DFT results

β-Lu2Si2O7, temperature: 300
functional: r²SCAN
c-axis κ_lat at 300 K from first-principles Boltzmann transport (r²SCAN): 9.20 W m⁻¹ K⁻¹
experiment: thermal conductivity 4.4 W/(m K) (295 K)

YFe3IrAs12 (No. 148), temperature: 300
functional: r²SCAN
c-axis κ_lat at 300 K from first-principles Boltzmann transport (r²SCAN): 1.65 W m⁻¹ K⁻¹

PbSnS2 (No. 11), temperature: 300
functional: r²SCAN+rVV10
c-axis κ_lat at 300 K from first-principles Boltzmann transport (r²SCAN): 1.02 W m⁻¹ K⁻¹
experiment: PbSnS2 (alloy, Pnma): thermal conductivity 0.4 W/(m K) (95% dense, 295 K, laser flash)

HgCd3Se8 (No. 148), temperature: 300
functional: r²SCAN+rVV10
c-axis κ_lat at 300 K from first-principles Boltzmann transport (r²SCAN): 0.88 W m⁻¹ K⁻¹